AlSe (aluminum monoselenide) (No. 194) / AMSET without the carriers' screening of phonons (r²SCAN's bands fitted to HSE06's, with spin-orbit coupling) / ratio of POP to total scattering rate for electrons in the pristine crystal at T = 600 K: 89 % / n-type power factor anisotropy at 600 K (AMSET, best-axis peak over worst-axis value at the same doping): 1.2 / maximum n-type power factor along the best axis at 600 K (AMSET): 20.8 μW/(cm K²) / electron conductivity σ_n at 600 K (10¹⁹ electrons/cm³, AMSET): 49 S/cm / AMSET-calculated mobility at 600 K for an electron concentration of 10¹⁹ cm⁻³: 30 cm²/Vs
ordered Sn0.75Si0.25O2 (No. 121), on the lattice of Zr3SiO8 / PBEsol / effective mass of electrons: 0.17 m_0
3R-molybdenum(IV) sulfide (No. 160) / r²SCAN+rVV10 and r²SCAN / elastic stiffness constant C11: 234 GPa / elastic stiffness constant C12: 61.9 GPa / elastic stiffness constant C13: 13.2 GPa / elastic stiffness constant C33: 43.9 GPa / elastic stiffness constant C44: 15.6 GPa / elastic stiffness constant C14: 3.8 GPa; vs measured: C33 48.32 GPa (3-layer polytype, Raman interlayer breathing modes), C44 16.9 GPa (3-layer polytype, Raman interlayer shear modes)
Mg2ZnHg3Se3Te3 (Cm) / PBEsol (remark: doubtful: the gap is so narrow that the bands may be inverted) / harmonic average of the effective mass of holes over crystal directions: 0.083 m_0
SiSe (Cmc21), interstitial H / r²SCAN+rVV10, against HSE06's band edges / donor ionization energy: 0.68 eV / acceptor level above the VBM: 0.34 eV / deepest defect transition level, from the nearer of the VBM and CBM: 0.34 eV / ΔE_form(H_i, q = +1) at the VBM: 1.41 eV
Hf6CoSb2 (No. 189), (11-21)-oriented surface, no spin / r2SCAN / surface energy σ: 1.8 J/m2
BaGdO3 (R-3c) / r2SCAN / reflectivity for light of wavelength 450 nm: 2 % / reflectivity for light of wavelength 550 nm: 44 % / reflectivity for light of wavelength 633 nm: 47 % / reflectivity for light of wavelength 650 nm: 48 %
KNiPaS3 (Cmcm) / r2SCAN / K/G: 1.78 / longitudinal sound velocity: 3.79 km s⁻¹ / transverse wave speed c_T: 2.15 km s⁻¹ / mean acoustic wave velocity: 2.39 km s⁻¹ / θ_Debye: 250 K / minimum phonon thermal conductivity: 0.56 W/(m K)
Sr2RuO5 (No. 62) / HSE06 / calculated band-gap energy: 1.5 eV
GdLu2H3O3 (No. 119) / r2SCAN / position of the strongest infrared absorption line: 327 1/cm / integrated intensity of the strongest infrared band: 4201 km/mol per formula unit / total IR intensity per unit volume: 121.33 km/mol per Å³ / relative contribution of the strongest band to the total infrared intensity: 33 % / maximum zone-center phonon frequency without the nonanalytic correction: 1193 1/cm
Zr6AgZn5 (Immm) / r2SCAN / Zr 4d PDOS at E_F (states/eV/Zr atom): 0.88 / Ag 4d PDOS at E_F (states/eV/Ag atom): 0.14 / Zn 3d PDOS at E_F (states/eV/Zn atom): 0.008
C6H14ClNO (No. 4) / r²SCAN+rVV10 / energy above the ground-state hull: 124 meV atom⁻¹ / cohesive energy of the solid: 4.13 eV per atom / calculated density: 1.30 g/cc
CdHg2SSe2 (No. 36), (1 0 0)-oriented surface, 19.2 Å film / HSE06 / mean nearest-neighbor separation: 2.584 angstrom / distance between the top and bottom atomic planes of the slab: 17.45 angstrom / minimum interatomic distance: 2.550 angstrom
PbZrO3 (lead zirconium oxide) (No. 38), (1 0 0)-oriented surface, a half layer of PbO termination above ZrO2, from the bulk band edges / HSE06 / surface IP: 6.2 eV
Mg2Hf2Rh3 (No. 166) / r2SCAN / density of states at the Fermi energy: 0.52 per eV per atom
Li3Pd4Be16Al (No. 215) / phonons alone in PBEsol, at 300 K / electron λ_mfp(300 K): 14.8 nm
Ag8ZnAl4 (No. 12) / r2SCAN / density of states at the Fermi energy: 0.26 per eV per atom
Pb2ZnPuO8 (No. 12) / HSE06 / calculated minimum direct band gap: 2.45 eV
CsLiCdO2 (C2/m) / r2SCAN / effective mass of electrons: 0.37 m_0
CTe2 (carbon ditelluride) (No. 60), at 2 GPa / rVV10 / volume per atom: 29 Å3/atom
MgCoS2 (No. 33) / r²SCAN+rVV10 / highest magnetic moment on any atom: 2.29 μ_B / volume magnetization μ_0M: 0.00 T / E(lowest non-FM order) − E(FM): -86 meV per magnetic atom
orthorhombic zinc silicon nitride / r2SCAN / Fröhlich coupling constant α for electrons: 0.740 / e⁻ polaron binding energy: 69 meV / polaron effective mass m*_p (electron): 0.39 m_0 / Frohlich coupling strength for holes: 1.75 / E_bind of the hole polaron: 167 meV
CdZn2Te3 (Cc) / r²SCAN+rVV10 / energy above the ground-state hull: 5 meV atom⁻¹ / cohesive energy of the solid: 2.56 eV per atom / calculated density: 5.75 g/cc / energy of formation including the spin-orbit interaction: -0.514 eV per atom
SrAcRh (No. 59) / r2SCAN / shear modulus G: 14 GPa / Young modulus: 35 GPa
SrBePF (No. 129) / r2SCAN / compression modulus: 74 GPa
Ag2Au8Zn3 (No. 65) / r2SCAN / reflectivity for light of wavelength 450 nm: 62 % / reflectivity for light of wavelength 550 nm: 76 % / reflectivity for light of wavelength 633 nm: 80 % / reflectivity for light of wavelength 650 nm: 81 %
Cd5S4Se (Cm), +4.5% uniaxial strain along [010], other dimensions held / r2SCAN / elastic strain energy: 13.77 meV atom⁻¹ / uniaxial normal stress (compression negative): 3.670 GPa
CrTiF6 (No. 2) / HSE06 / largest unsigned sphere-projected magnetic moment among chromium sites: 2.44 μ_B / largest unsigned sphere-projected magnetic moment among titanium sites: 0.72 μ_B
Al(111) on GaN(11−20) (wurtzite structure) / r²SCAN+rVV10 with HSE06 band edges / barrier height Φ_Bn: 0.98 eV; vs measured: Al on GaN: Schottky barrier for electrons 0.8 eV (n-type, chemically cleaned, air-exposed, SXPS)
Dy4NiGa12 (Im-3m) / r2SCAN / electron–phonon mass-enhancement parameter λ: 0.25 / percentage of the electron-phonon coupling constant λ from the three lowest branches: 15 % / superconducting T_c without 4f moments: 0.00 K / anisotropic-gap critical temperature with the 4f electrons treated as non-magnetic: 0.00 K / electronic heat capacity coefficient renormalised by electron-phonon coupling: 9.3 mJ/(K² mol of formula units) / DOS at E_F summed over both spin channels: 0.18 per eV per atom
MgTiTe2 (P63/mmc) / optB88-vdW (remark: doubtful: the gap is so narrow that the bands may be crossed or inverted) / calculated lowest direct bandgap: 0.215 eV
Cr2Pd8Cu (No. 12) / r2SCAN / minimum chromium–palladium bond distance d_min: 2.66 angstrom / minimum palladium–copper bond distance d_min: 2.67 angstrom